Computed values

We ran r2SCAN on RbScO2 in P63/mmc (at 3 GPa) and found that its volume is 14.2 Å³/atom. Experimentally, RbScO2 (P63/mmc) at ambient pressure has a volume of 14.63 Å³/atom (diffraction). When IrPd₂Ga₈ in C2/m is calculated with r2SCAN, the states at the Fermi level per eV per atom of its element (Ir 5d) is 0.33, the states at the Fermi level per eV per atom of its element (Pd 4d) is 0.22, the states at the Fermi level per eV per atom of its element (Ga 4s) is 0.062 and the states at the Fermi level per eV per atom of its element (Ga 4p) is 0.25.